Simulation summary

1. Pt2NiCo2 [Amm2]: EAM (force field) speed of sound (shear waves, polycrystal) 1.980 km s⁻¹, Θ_D (elastic) 287.1 K
2. Mg2CaP2O8 [P-3]: RS-DDH computed lowest direct bandgap 9.043 eV
3. ZrRhCuAl [F-43m]: r²SCAN rigidity modulus 33.4 GPa, tensile modulus 93.8 GPa, Poisson's ratio ν 0.40, density 7.66 g/cc, bulk modulus (K) 163 GPa, A_U 0.01
4. Ni5SiB [P4/mmm]: r²SCAN stiffness coefficient c11 332 GPa, stiffness coefficient c12 218 GPa, stiffness coefficient c13 174 GPa, stiffness coefficient c33 394 GPa, stiffness coefficient c44 90.0 GPa, stiffness coefficient c66 176 GPa
5. Sc2H3P3O9 [P6_3/m]: r²SCAN average Bader volume per Sc atom 8.5 Å^3, average Bader volume per H atom 11.5 Å^3, average Bader volume per P atom 3.7 Å^3, average Bader volume per O atom 17.4 Å^3
6. GaCuW4 [I422]: LDA lowest ω_opt(Γ) (< 0 if imaginary) 82.81 cm⁻¹
7. NiGa2GeO6 [C2/c], at 300 K: r2SCAN+U lattice contribution to the thermal conductivity parallel to a 18 W/m-K, κ_ph ∥ b 20 W/m-K, κ_lat (c axis) 26 W/m-K
8. LiSeAsTe [Cm]: HSE03 computed bandgap energy 0.20 eV
9. Ga3Ru4Cr [I4/mmm]: r²SCAN L* (CIELAB colour) 76, colour parameter a* 1, b* (CIELAB color) 0.00, C*_ab 1
10. AlAu6Ba2Ge [Immm]: r²SCAN volume 25.2 A^3/atom
11. ZnPt9Zr2 [P4/mmm]: r²SCAN DOS at the Fermi level (SOC included) 0.57 per eV per atom, E_coh with spin-orbit coupling 5.78 eV/atom
12. Pr2B4O8ICl [P-1]: r2SCAN+rVV10 heat of formation -2.85 eV/atom
13. AlGa2Mn3 [Cmmm]: r²SCAN a-axis lattice constant 3.797 Å, unit cell dimension b 11.41 Å, lattice parameter c 3.727 Å, density 6.814 g/cc, average nearest-neighbor distance ⟨d_NN⟩ 2.656 Å, smallest first-neighbour distance of gallium 2.651 Å
14. arsenic dioxide (AsO2) [Pnma], interstitial H atom: r2SCAN+rVV10 with HSE06 band edges E(-/+) - E_VBM 2.96 eV, E_CBM - E(-/+) 2.57 eV
15. zirconium tungstate (ZrW2O8) [P2_13], W-on-Zr antisite defect: HSE06 E(+/2+) - E_VBM 2.85 eV, E_CBM - E(+/2+) 2.33 eV, E(0/+) - E_VBM 3.48 eV, E_CBM - E(0/+) 1.70 eV, E(-/0) - E_VBM 4.20 eV, E_CBM - E(-/0) 0.98 eV
16. Sc2OS2 [Cmc21]: r2SCAN+D3(BJ) (remark: without LO-TO splitting) highest phonon wavenumber at q = 0 (without LO–TO splitting) 495 cm⁻¹
17. La2Pt3AgSn4 [P-4m2]: r²SCAN DOS at the Fermi level (SOC included) 0.42 per eV per atom
18. CoVGe [P6_3/mmc], -0.8% biaxial strain parallel to (0001): PBEsol (remark: doubtful: the average over energy may be far from the value at the Fermi level itself, and can even change the other way) density of states N(E) averaged over approximately E_F ± 0.2 eV 1.037 states/eV per atom
19. Cu2Li2F5 [P2_1/m]: r²SCAN magnetization 0.12 T, spin polarization P at the Fermi energy -100 %
20. InB5O10H2 [C2]: r2SCAN shifted to the HSE06 gap static refractive index n(0) 1.68, ε_∞ 2.83, refractive index at a wavelength of 589 nm 1.69, birefringence in the long-wavelength limit 0.045, birefringence (λ = 589 nm) 0.046, Abbe coefficient 89
21. CaBi2F8 [I4/mmm]: PBEsol+D3(BJ) (remark: doubtful: it includes the strain energy of another functional's geometry) heat of formation -2.79 eV/atom
22. rocksalt lead telluride [Fm-3m]: r²SCAN rigidity modulus 26 GPa, tensile modulus 65 GPa [observed: shear modulus = 23.1 GPa, Young's modulus = 58 GPa]
23. SnHf3O7 [Pca2_1]: r²SCAN density 9.39 g/cc, formation energy with respect to competing phases 36 meV per atom, E_coh 7.17 eV/atom
24. HfO2 with an AuZr overlayer: r2SCAN with HSE06 band edges (remark: a learned potential made the glass; doubtful) E_F − E_v at the interface 4.251 eV